Within PBEsol, Si2GeSn [P-4m2] (-1% biaxial strain in the (001) plane) is found to have an a-axis lattice constant of 4.034 Å, a unit-cell parameter c of 5.836 Å, a mass density of 4.327 g/cm^3, a mean nearest-neighbor separation of 2.459 Å, a shortest Ge–X distance (X in the first shell) of 2.426 Å and a longest Ge bond length in the first coordination shell of 2.426 Å.
hexagonal TiMoN$_2$ [P-6m2] was studied in PBEsol (remark: doubtful), where its phonon contribution to the basal-plane electrical resistivity at 300 K equals 32.72 μΩ·cm, its c-axis electron-phonon resistivity at 300 K equals 110.4 μΩ·cm, its electron-phonon interaction constant lambda equals 0.197 and its mean free path of electrons at 300 K equals 6.592 nm.
tetragonal Li$_3$CaC$_2$ [P4/mmm] was studied in PBEsol, where its mass density equals 1.61 g/cm^3 and its electronic density of states at the Fermi level N(E$_F$) equals 0.39 per eV per atom.
Within PBEsol, AlB2-type TiB2 [P6/mmm] (+2% biaxial strain in the (0001) plane, other dimensions held) is found to have a lowest zone-center optical phonon frequency (negative if imaginary) of 500.7 1/cm, a phonon contribution to the basal-plane electrical resistivity at 300 K of 7.223 μΩ·cm, a c-axis electron-phonon resistivity at 300 K of 8.428 μΩ·cm, an electron-phonon interaction constant lambda of 0.102 and a mean free path of electrons at 300 K of 39.34 nm. Experiment gives unstrained TiB2 (P6/mmm) a resistivity of 7 μΩ cm and a resistivity of 6.5 μΩ cm (single crystal, along c, 293 K).
CaZrPd4Bi2 [R-3m] (at 4 GPa) was studied in PBEsol, where its volume change equals -4.008 %.
Within Boltzmann equation in r2SCAN, monoclinic Dy$_2$OS$_2$ [P2$_1$/c] is found to have an off-diagonal fraction κ$_{OD}$/κ$_L$ at 300 K (BTE, r2SCAN) of 6 %, a lattice thermal conductivity (κ$_{xx}$ + κ$_{yy}$ + κ$_{zz}$)/3 at 300 K in r2SCAN of 3.74 W/(m·K), a lattice thermal conductivity anisotropy ratio κ$_{max}$/κ$_{min}$ at 300 K (BTE, r2SCAN) of 1.36, a smallest eigenvalue of the κ$_L$ tensor at 300 K (r2SCAN-BTE) of 3.16 W/(m·K) and a mean fractional phonon linewidth ⟨Γ/ω⟩ at T = 300 K from r²SCAN of 1.5 %.
Within optB86b-vdW, monoclinic Na$_6$Mn$_2$C$_2$AsPO$_{14}$ [Pm] is found to have a m$_e$* of 0.57 m₀.
CsCl-type RhIn was studied in rev-vdW-DF2, where its calculated electronic band gap equals 0.00 eV.
Within SevenNet-0+D3(BJ) (machine-learned potential), a two-dimensional structure of 3R-molybdenum(IV) sulfide [R3m] (3-layer stack) is found to have a cleavage energy E$_{cl}$ of 0.51 J m-2.
orthorhombic SrCuSF [Cmcm] was studied in DD-r2SCANH with spin-orbit coupling, where its calculated electronic band gap equals 2.68 eV. Measurements on SrCuSF (P4/nmm) find a band gap of 3.1 eV.
Within PBE, tetragonal ZrAgCuAl [P4mm] is found to have a ΔE$_f$ of -0.20 eV/atom.
Within r2SCAN+rVV10, rhombohedral MgGeTe$_2$ [R-3m] is found to have an ε$_s$ of 183.2.
cubic Ba$_2$TiSnO$_6$ [Fm-3m] was studied in r2SCAN, where its magnetic moment equals 0.00 Bohr magnetons per atom.
Within PBEsol, LaGe2 [I4/mmm] is found to have a V/N of 25.6 Å³ per atom.
tetragonal NaW$_4$O$_8$ [I4/m] was studied in r2SCAN, where its current spin polarization P (majority minus minority) equals 0.0 %, its ω$_p$,min over all directions equals 0.56 eV, its max. eigenvalue of the ω$_p$ tensor equals 2.87 eV, its resistivity–MFP product equals 46.9 10⁻¹⁶ Ω m², its best-axis ρλ product equals 17.6 10⁻¹⁶ Ω m² and its ρλ along the worst axis equals 277.6 10⁻¹⁶ Ω m².
Within RPBE, SnZnS2 [P-4m2] (remark: doubtful) is found to have a directional harmonic mean hole mass ⟨1/m$_h$*⟩⁻¹ of 0.457 m₀.
trigonal Bi$_2$Cd$_2$Zr$_3$S$_{11}$ [P-3m1] (metal: Al, role: anode) was studied in r2SCAN+rVV10, where its average voltage vs. Al down to 0.05 V equals 0.42 V, its Al storage capacity down to 0.05 V equals 338 mAh/g and its volume expansion on discharge to 0.05 V vs. Al metal equals 12 %.
Within r2SCAN, hexagonal Mo$_4$ReP$_5$ [P-6m2] is found to have an ω$_{log}$ (r2SCAN) of 21.8 meV, a λ$_L$ (clean limit, r2SCAN) of 50 nm, an intrinsic coherence length ξ$_0$ from r²SCAN of 1123 nm, a relative width of the superconducting gap distribution on the Fermi surface (r2SCAN functional) of 179 % and a λ⟨ω²⟩ (r2SCAN) of 341 meV².
orthorhombic KCu$_4$Se$_4$ [Cmmm] was studied in r2SCAN+rVV10, where its mass density equals 4.94 g/cm^3, its energy relative to competing phases equals 21 meV per atom, its atomization energy per atom equals 3.55 eV/atom and its electronic density of states at the Fermi level N(E$_F$) equals 0.49 per eV per atom.
hexagonal LaPd$_3$Al$_2$ [P6/mmm] was studied in r2SCAN, where its V/N equals 18.3 Å³ per atom.
tetragonal Y$_2$MgHfSb$_2$ [P-4m2] was studied in phonons alone in r2SCAN, at 300 K, where its electronic mean free path ℓ at T = 300 K equals 5.2 nm.
A sheet of PbC2O4 [P-1] (2 layers) was studied in LDA, where its cleavage energy E$_{cl}$ equals 0.53 J m-2.
Within PBE, rock-salt potassium chloride is found to have an aggregate compressional wave velocity V$_P$ of 3.914 km/s, a polycrystalline shear wave velocity of 2.217 km/s and an elastic Debye temperature θ$_D$ of 230.8 K. Experiment gives it a longitudinal speed of sound of 3.915 km/s (NaCl structure, polycrystal, derived from elastic constants and density, VRH average), a transverse speed of sound of 2.187 km/s (rock salt, 295 K, Hill average from single-crystal elastic constants, ultrasonic pulse) and a Debye temperature of 230 K (low-temperature value).
Within PET-MAD-S 1.6+D3(BJ) (machine-learned potential), a two-dimensional structure of gallium(II) sulfide (double layer, interlayer rotation 180°, S at the Ga top site) is found to have an interlayer binding energy of the bilayer of 0.305 J m-2.